{"formula": "InPO4", "sg": "I41/amd", "case": "at 600 K", "xc": "DFT-r2SCAN", "lattice thermal conductivity [W m⁻¹ K⁻¹]": 4.1, "κL (isotopically pure) [W m⁻¹ K⁻¹]": 4.1, "lattice contribution to the thermal conductivity with 100 nm grains [W m⁻¹ K⁻¹]": 3.6, "lattice thermal diffusivity αL [mm²/s]": 1.2, "CV [MJ/(m³ K)]": 3.28, "heat-capacity-weighted mean anharmonic linewidth relative to frequency (%)": 3.8}
{"formula": "ScCoAs2", "sg": "P4/nmm", "xc": "DFT-r2SCAN", "number of electrons in occupied 3d states per Sc atom": 1.9, "EF-referenced center of mass of the occupied Sc 3d partial DOS [eV]": -2.62, "number of electrons in occupied 3d states per Co atom": 8.0, "EF-referenced center of mass of the occupied Co 3d partial DOS [eV]": -1.94, "number of electrons in occupied 4s states per As atom": 1.6, "EF-referenced center of mass of the occupied As 4s partial DOS [eV]": -11.65}
{"formula": "Cu2Zn0.25Mn0.75SiSe4", "sg": "Pmn21", "case": "random alloy", "xc": "DFT-r2SCAN", "ΔEf [eV/atom]": -0.51}
{"formula": "GaCu3Ni", "sg": "#63", "xc": "DFT-r2SCAN", "ΔEf [eV/atom]": -0.05}
{"formula": "PuK2Cl6", "sg": "#12", "expt.": "volume 31.14 Å³/atom (diffraction)", "xc": "DFT-PBEsol", "volume per atom [Å3/atom]": 29.7}
{"formula": "RhAgSe2", "sg": "#160", "xc": "DFT-PBEsol", "elastic stiffness coefficient c44 [GPa]": -13.29}
{"formula": "YTe3", "sg": "#141", "xc": "G0W0 from r2SCAN", "excited-electron lifetime at 2 eV from one-shot GW [fs]": 17.3, "G0W0 electron inelastic mean free path at 2 eV [nm]": 10.8, "G0W0 electron inelastic mean free path at 5 eV [nm]": 1.9, "hot-hole lifetime at 2 eV (G0W0) [fs]": 9.1, "G0W0 hole inelastic mean free path at 2 eV [nm]": 4.0}
{"formula": "EuSnAs2O8", "sg": "#12", "xc": "DFT-r2SCAN", "net magnetic moment μ [μB per atom]": 0.00}